When Ba$_2$CN$_2$Cl$_2$ (Cmce) is calculated with PBE, the net magnetization is 0.0 μB/atom.

We ran PBEsol on antifluorite sodium sulphide (Fm$\bar{3}$m) (pressurized to 2 GPa) and found that its atomic volume is 22 Å3/atom. Experiment gives Na2S (Fm-3m) at ambient pressure a volume of 23.39 Å³/atom (diffraction).

We ran LDA on CdBeSSe (R3m) and found that its harmonic mean of the directional hole effective masses is 0.370 mₑ.

We ran PET-OMAD-S (machine-learned potential) on Heusler InCu$_2$Y (Fm$\bar{3}$m) and found that its ΔE$_f$ is -0.4 eV per atom.

When barium pernitride (P4$_2$/mnm) is calculated with r2SCAN+D3, from the optical spectrum, the Drude plasma frequency is 4.15 eV.

When beta-cristobalite silica (I$\bar{4}$2d) ((001) in-plane biaxial strain of +2.25%) is calculated with PBE+D3(BJ), the energy difference ΔE with respect to the unstrained lattice is 1.869 meV atom⁻¹ and the mean in-plane normal stress in the tension-positive convention is 0.969 GPa.

We ran GLLB-SC on silver nitrate (R$\bar{3}$c) (remark: doubtful) and found that its CBM effective mass is 4.17 mₑ.

We ran LAK on oldhamite (calcium sulfide) and found that its CBM effective mass is 0.44 mₑ.

When yttrium zinc silicide (YZnSi) (P$\bar{6}$m2) is calculated with PBEsol, the ρ(300 K) for 8 nm × 8 nm wire is 31.1 μΩ-cm.

When La3Th (P4/nmm) is calculated with r2SCAN, the atomic volume is 36 Å3/atom.

We ran a learned potential, at 300 K with vibrations, on a structure that the potential relaxed and DFT didn't on CoCuLuSmO$_6$ (R3) and found that its volume at 300 K from a machine-learned potential including vibrational effects is 10.67 Å3/atom.

We ran r2SCAN on KCuOF2 (P4/mmm) and found that its largest atomic magnetic moment is 0.58 μ_B, its J$_s$ is 0.25 T, its magnitude of the spin polarization at the Fermi level is 66 % and its energy of the lowest non-ferromagnetic order relative to the ferromagnetic state is 23 meV per magnetic atom.